First-principles data

Formula	Symmetry	System	Method	V/N [Å³/atom]	measured
MgPdScSn	F-43m, no. 216	-	r²SCAN+rVV10	19.2	-
CuPdRhZr	Pmmm, no. 47	-	r²SCAN	15.1	-
Co2ErFe3	P6/mmm, no. 191	-	r²SCAN	14.3	-
Ca6HfS6Se2	Fm-3m, no. 225	-	rev-vdW-DF2	24.6	-
Au2Si5Sr2Zn	Amm2, no. 38	under uniaxial strain of +0.5% in the [100] direction	GGA-PBEsol	19.3	-
BeHg2SeTe2	Imm2, no. 44	-	r²SCAN	28.5	-
TaTe4	P4/mcc	-	LDA	27.7	TaTe4 (P4cc): volume 28.89 Å³/atom (diffraction)
BCo3Hf	Pm-3m, no. 221	-	HISS	10.8	-